DFT results

Calculations on IrI2Cl (C2/m) with r2SCAN+rVV10 yield a static k value of 6.

With HSE06+D3, we obtain for hexagonal lutetium bromide (P6$_{3}$/mmc) an atomic volume of 35 Å3/atom.

Calculations on monoclinic AlCaCoO$_{4}$ (P2$_{1}$/m) with DFT-r2SCAN yield a density of 4.22 g/cc, an energy relative to competing phases of 4 meV/atom and a cohesion energy of 5.74 eV per atom.

With DFT-r2SCAN, we obtain for tetragonal Au$_{4}$Ho$_{3}$Sb$_{4}$ (I$\bar{4}$2m) (remark: 4f moments left out) a total magnetic moment per atom of 0.0 Bohr magnetons per atom.

Calculations on Au3Ag3In2 (Pmm2) with DFT-PBEsol yield an enthalpy of formation of 0.0 eV per atom.

Calculations on the (111) face of diamond-cubic germanium (Fd$\bar{3}$m) (hydrogen-terminated film, 13.3 Å thick) with DFT-PBE yield a surface ionization potential of 4.4 eV.

With DFT-r2SCAN, we obtain for monoclinic CoK$_{3}$MnS$_{3}$ (Pm) a total magnetic moment per atom of 0.3 Bohr magnetons per atom.

Calculations on monoclinic ordered Zr$_{0.5}$Ti$_{0.5}$O$_{2}$ (Cm) (+2% biaxial strain parallel to (001)) with PET-OMat-S+D3(BJ) (machine-learned potential) (remark: doubtful) yield an energy relative to the unstrained structure of 7.011 meV/atom and a mean in-plane stress σ$_{∥}$ (positive = tensile) of 4.171 GPa.

Calculations on monoclinic BrCSc (C2/m) with r2SCAN+rVV10 yield an atomic volume of 18 Å3/atom.

With rSCAN, we obtain for tetragonal aluminum tantalate (P$\bar{4}$m2) a calculated lowest direct bandgap of 3.513 eV.

Calculations on fergusonite lanthanum niobate (C2/c) with DFT-PBEsol yield an atomic volume of 14 Å3/atom. Measurements on it find a volume of 13.95 Å³/atom (diffraction).

Calculations on scheelite-type lutetium arsenate with PBE0 yield a total magnetic moment per atom of 0.0 Bohr magnetons per atom.

Calculations on tetragonal Ar$_{2}$F$_{6}$PTl (P4/mbm) with DFT-HSE06 yield a calculated energy band gap of 7.2 eV.

With DFT-PBE, we obtain for Al Σ5(210) with Ca and Zn a GB energy of -0.253 J/m^2, an ideal work of separation of 1.53 J/m^2, a grain boundary segregation energy of -0.900 eV per solute and an energy of segregation of the least tightly bound solute of -0.480 eV.

Calculations on fluorite-type AuGa$_{2}$ (+1.5% uniaxial strain parallel to [001]) with DFT-PBEsol yield a mean density of states in a window of roughly ±0.2 eV centred on E$_{F}$ of 0.310 states/eV per atom, an average electron speed at the Fermi level of 11.10 10⁵ m/s, a directionally averaged bare plasma frequency of 7.639 eV, an intraband plasma frequency ω$_{p}$ (E ∥ ab) of 7.556 eV, a ħω_p,c of 7.803 eV and a (ρλ)_avg over directions of 10.20 10⁻¹⁶ Ω m².

Calculations on ZnO (F-43m) (+1% biaxial strain in the (111) plane) with DFT-PBEsol yield a shear modulus (VRH average) of 40.21 GPa, a Young's modulus (Voigt–Reuss–Hill average) of 110.1 GPa, an energy relative to the unstrained structure of 1.294 meV/atom, a mean in-plane stress σ$_{∥}$ (positive = tensile) of 2.456 GPa and a ν (Hill average) of 0.369. When unstrained ZnO (P63mc) is measured, the shear modulus is 44.2 GPa and the Young's modulus is 123 GPa. When unstrained ZnO (wurtzite, P63mc) is measured, the Poisson's ratio is 0.353 (single crystal, 298 K, Hill average from single-crystal constants, ultrasonic pulse).